K2Cu2ThS4 [C2/m] | HSE06 with spin–orbit coupling | undoped electrical conductivity over relaxation time at 900 K: 5.4e-05 ×10¹⁸ per Ω m s
4H-carborundum [P6₃mc, no. 186], pair made of interstitial H and a Si-on-C antisite | HSE06 (remark: shallow levels aren't counted) | most positive stable charge state: 1 e | minimum stable charge: -1 e
PtTiNb₂S₈ [P3m1, no. 156], neutral Pt-on-S antisite (site 5 of 8), 36-atom cell, from the pure elements | HSE06+D3(BJ) (remark: doubtful: it includes the strain energy of another functional's geometry) | formation energy E_f: 2.55 eV
NbPd₆Au [P4/mmm, no. 123] | r2SCAN | wavelength at the reflectance minimum: 440 nm | dip reflectivity R_dip: 61 %
ReAlGe [P4/nmm, no. 129] | PBEsol | cell volume per atom: 14.2 Å³ per atom
CuIn2 [Fm-3m] | r2SCAN | reflectance (λ = 450 nm): 83 % | reflectance (λ = 550 nm): 81 % | reflectance (λ = 633 nm): 70 % | reflectance (λ = 650 nm): 67 %
12R-Rb₂LiFeF₆ [R-3m, no. 166] | r2SCAN with spin–orbit coupling | MAE per unit volume: -0.057 MJ/m³ | magnetic anisotropy energy (MAE): -0.050 meV per magnetic atom
Ba₂ZnWO₆ (barium zinc tungstate) [Fm-3m, no. 225] | HSE06@PBE | computed energy gap: 4.87 eV
AgLa [Pm-3m, no. 221] | r2SCAN | cell volume per atom: 27.8 Å³ per atom; vs measured: volume = 26.58 Å³/atom (diffraction)
SrCu₃Mn₄O₁₂ [Im-3, no. 204] | r2SCAN+U+rVV10 | net spin moment: 0.45 μB per atom
PtAuZn2 [P4/mmm] | r2SCAN | Pt 5d partial density of states at the Fermi level per eV per Pt atom: 0.27 | Au 5d partial density of states at the Fermi level per eV per Au atom: 0.10 | Zn 3d partial density of states at the Fermi level per eV per Zn atom: 0.007
SrNi₂Al₉ [P6/mmm, no. 191] | r2SCAN | phonon energy ħω below which 50% of the resistivity ρ(77 K) arises: 13 meV